DFT results

| Compound | Symmetry | Theory | net spin moment [Bohr magnetons per atom] | experimental value |
|---|---|---|---|---|
| ZnPd2AuO6 | Cmmm | DFT (r2SCAN) | 0.0 | - |
| CsFeMoO5 | P212121 | DFT (r2SCAN) | 0.0 | - |
| cubic perovskite FeSrO3 | #221 | DFT (r2SCAN) | 0.8 | saturation moment per atom 0.7 μB (in a saturating field, 4 K, pulsed-field magnetization along [111]) |
| PuPd6Hg intermetallic | #123 | DFT (r2SCAN) | 0.0 | - |